With PBEsol+D3(BJ), we obtain for GaAl3N4 in P-43m a min. optical phonon freq. at Γ (imag. as negative) of 241.9 cm^-1.
With GGA-PBE, we obtain for Mn2BS4 in Fd-3m a max. atomic moment of 1.45 Bohr magnetons and a magnetisation μ0M of 0.36 T.
With PET-OMat-S (machine-learned potential), we obtain for BeHgS2 in R3m a min. optical phonon freq. at Γ (imag. as negative) of 61.47 cm^-1.
With r²SCAN, we obtain for CdSnBi in R-3m a ρ of 6.72 g/cm³, an energy relative to the most stable decomposition products of 61 meV per atom, a cohesive energy per atom of 2.14 eV/atom and a density of states at the Fermi level of 0.14 per eV per atom.
Calculations on HfVGe2 in P4/mmm with GGA-PBEsol (remark: not the ground state) yield an average volume per atom of 17.5 Å³/atom.
Calculations on HfGeTe3 in C2/m with r²SCAN+rVV10 yield a ρ of 6.91 g/cm³ and a cohesive energy per atom of 4.15 eV/atom.
Calculations on GeSiN2O in Cm with HSE06@PBE yield a calculated largest gap near EF of 4.905 eV and a calculated HOMO-LUMO gap of 4.905 eV.
Calculations on BP, doped with 10^19.05 cm⁻³ Be, grown at 1100 °C with anion share 1 with VASP (PBEsol with hybrid band edges) yield a log₁₀ of the hole density in cm⁻³ of 18.82, an acceptor level EA of 0.0792 eV, a decimal logarithm of the compensation charge density in cm⁻³ of 17.06 and a solute supersaturation Δμ of 0.404 eV.
With r²SCAN, with a core hole, we obtain for Cs2Zn2Te5 in C2/m (element: Te) a site-averaged tellurium 3d5/2 XPS binding energy calculated with a core hole of 572.28 eV and a span of 3d5/2 XPS binding energies over all tellurium sites of 1.32 eV.
Calculations on CrRhO2(OH)2 in Pmc2_1 with r²SCAN+U+rVV10 yield a ρ of 5.07 g/cm³ and an energy relative to the most stable decomposition products of 64 meV per atom.
Calculations on magnesium germanium nitride (MgGeN2) in P3m1 (+1.6% biaxial strain in the (0001) plane, other dimensions held) with DFT-LDA yield an energy relative to the unstrained structure of 6.325 meV per atom and an average in-plane normal stress (+ tensile, − compressive) of 5.093 GPa.
With G₀W₀@HSE06, we obtain for vanadium antimonate (VSbO4) in I4_1md (start: HSE06) a G₀W₀(HSE06) fundamental gap of 2.14 eV, a G0W0/HSE06 lowest spin-allowed direct bandgap of 2.79 eV, an exchange splitting of the conduction band minimum from G0W0 on top of HSE06 of 0.33 eV and a VBM exchange splitting ΔEex (G₀W₀/HSE06) of 2.12 eV.
Calculations on nickeline (NiAs) in P63/mmc (at 15 GPa) with PET-MAD-S 1.6 (machine-learned potential) yield a min. optical phonon freq. at Γ (imag. as negative) of 153.4 cm^-1.
With r²SCAN, quasi-harmonic to first order, we obtain for monoclinic AlNbO4 in C2/m a direction-averaged linear expansion coefficient αL(300 K) computed with the r2SCAN functional of 3.6 10⁻⁶/K, a r²SCAN mean coefficient of linear thermal expansion (CLTE) between 300 and 1000 K of 5.0 10⁻⁶/K and an average Grüneisen parameter at 300 K (r2SCAN) of 0.82.
With HSE, we obtain for Mg4As2S in Fd-3m a calculated E_gap of 0.89 eV.
Calculations on cadmium oxide (CdO) in Fm-3m with GGA-PBEsol yield a K0 of 146 GPa. Experiment gives it a bulk modulus of 147 GPa (powder, high-pressure X-ray diffraction).
Calculations on SrLaNi10 in P6/mmm (double counting: fixed, kelvin: 600) with PBEsol+DMFT at 600 K with a fixed double counting, paramagnetic yield an energy gap from paramagnetic DMFT of 0.0 eV, a DMFT quasiparticle mass enhancement m*/mb of 1.8, a coefficient of the T-linear electronic heat capacity per formula unit in DMFT of 83.0 mJ/(mol K²), a largest screened local moment along one axis from paramagnetic DMFT of 0.3 Bohr magnetons and a largest single-axis instantaneous local moment from dynamical mean-field theory of 1.02 Bohr magnetons.
With GGA-PBE, we obtain for Mo2AsB in P-6m2 (on the lattice of Mo2AsP) an electronic density of states near the Fermi level (within about 0.2 eV) of 0.465 states/eV per atom and a Fermi-surface average of vF of 3.999 10⁵ m/s.
With GGA-PBE, we obtain for YCo2 in P4/nmm a net magnetic moment μ of 0.82 μ_B/atom. Experimentally, YCo2 (amorphous) has a saturation moment per atom of 1.07 μB (approximate, moment per Co atom).
Calculations on Ca4Ti3GeO12 in P2_1/c with r²SCAN yield a ρ of 4.31 g/cm³, an energy relative to the most stable decomposition products of 7 meV per atom and a cohesive energy per atom of 6.23 eV/atom.
With r²SCAN, we obtain for NaLaPd4 in F-43m a ρ of 8.62 g/cm³, an energy relative to the most stable decomposition products of -23 meV per atom, a cohesive energy per atom of 4.20 eV/atom and a density of states at the Fermi level of 0.51 per eV per atom.
With GGA-PBEsol, we obtain for Cs3VCr2F12 in Amm2 an electronic density of states near the Fermi level (within about 0.4 eV) of 0.222 states/eV per atom, a spin polarisation near the Fermi level of 100 %, a max. atomic spin moment ms of 2.318 Bohr magnetons and an E_mix (ref. CsVF4 and CsCrF4, both P-62m) of 2.229 meV per atom.
Calculations on Ba10Tb6O15I8 in Pmmm with r²SCAN+rVV10 yield a ρ of 5.51 g/cm³ and an energy relative to the most stable decomposition products of 76 meV per atom.
Calculations on Ba3AsI3 in R3c with r²SCAN+rVV10 yield a ρ of 5.13 g/cm³, an energy relative to the most stable decomposition products of 7 meV per atom and a cohesive energy per atom of 3.91 eV/atom.
Calculations on Hf2ZrB6 in R-3m with GGA-PBEsol yield a longitudinal sound velocity vl (polycrystalline) of 7.855 km s⁻¹, a polycrystalline transverse sound velocity of 5.093 km s⁻¹ and a Debye characteristic temperature from elastic data of 776.0 K.
Calculations on Lu4O5I2 in P-4m2 with r²SCAN yield a ρ of 8.07 g/cm³, an energy relative to the most stable decomposition products of 131 meV per atom and a cohesive energy per atom of 6.31 eV/atom.
With HSE, we obtain for LiSrLa2AsS3 in Pmn2_1 a calculated minimum vertical gap between the valence and conduction bands of 0.94 eV.
With r²SCAN+rVV10, we obtain for Ti6C3O4 in C2/m a ρ of 4.84 g/cm³, an energy relative to the most stable decomposition products of -20 meV per atom, a cohesive energy per atom of 7.14 eV/atom and a density of states at the Fermi level of 0.33 per eV per atom.
With r²SCAN, we obtain for BaNiSn3 in I4mm an average volume per atom of 25.6 Å³/atom.
Calculations on KFe2OF5 in Immm with r²SCAN+U yield a max. atomic moment of 3.82 Bohr magnetons, a magnetisation μ0M of 0.00 T and an energetic preference for ferromagnetism over the lowest-lying alternative ordering of -241.4 meV per magnetic atom.
With GGA-PBEsol, we obtain for argutite (germanium dioxide) (-1.5% biaxial strain in the (001) plane) a C33 of 527.5 GPa, a C44 of 151.2 GPa, an energy relative to the unstrained structure of 5.120 meV per atom, an average in-plane normal stress (+ tensile, − compressive) of -5.832 GPa, a Poisson's ratio from the Hill-averaged bulk and shear moduli of 0.276 and a longitudinal sound velocity vl (polycrystalline) of 8.382 km s⁻¹. Experimentally, unstrained GeO2 (P42/mnm) has a C33 of 599.4 GPa (single crystal, ultrasonics) and a C44 of 161.5 GPa (single crystal, ultrasonics). Experimentally, unstrained GeO2 (rutile, P42/mnm) has a longitudinal speed of sound of 8.56 km/s (293 K, Hill average of single-crystal elastic constants, ultrasonic pulse). Experimentally, unstrained GeO2 (tetragonal, P42/mnm) has a Poisson's ratio of 0.26.
Calculations on TlY2O3Cl3 in P-3m1 with r²SCAN+rVV10 yield a ρ of 5.19 g/cm³, an energy relative to the most stable decomposition products of 5 meV per atom and a cohesive energy per atom of 5.24 eV/atom.